The ionization energy is 1312 kJ/mol for hydrogen and 2372 kJ/mol for helium.